Q: What does r²SCAN give for YFe4Ge2 in P4_2/mnm, no. 136?
A: The cell volume per atom is 15 A^3/atom.

Task: estimate the r²SCAN result for Mg4HfO6 in C2, no. 5.
Answer: cell volume per atom 11 A^3/atom

Task: estimate the GGA-PBEsol result for B7N4P3 in I-4m2 (at 4.5 GPa).
Answer: cell volume per atom 8 A^3/atom

Q: What does r²SCAN+rVV10 give for RbTl2GeS3 in C2/m, no. 12?
A: The cell volume per atom is 29 A^3/atom.

Task: estimate the r²SCAN result for Ni2Sn3 in R-3c, no. 167.
Answer: cell volume per atom 20 A^3/atom

Q: What does rVV10 give for C14H10N2 in P21/c (at 1 GPa)?
A: The cell volume per atom is 9 A^3/atom.
Measurements on C14H10N2 (P21/c) at ambient pressure find a volume of 9.51 Å³/atom (296 K, diffraction).

Q: What does r²SCAN give for Sc4HfIr5 in P4/mmm, no. 123?
A: The cell volume per atom is 17 A^3/atom.

Q: What does LDA give for Cd2SnSiAs4 in I-42m (+3.6% uniaxial strain along [100])?
A: The cell volume per atom is 25 A^3/atom.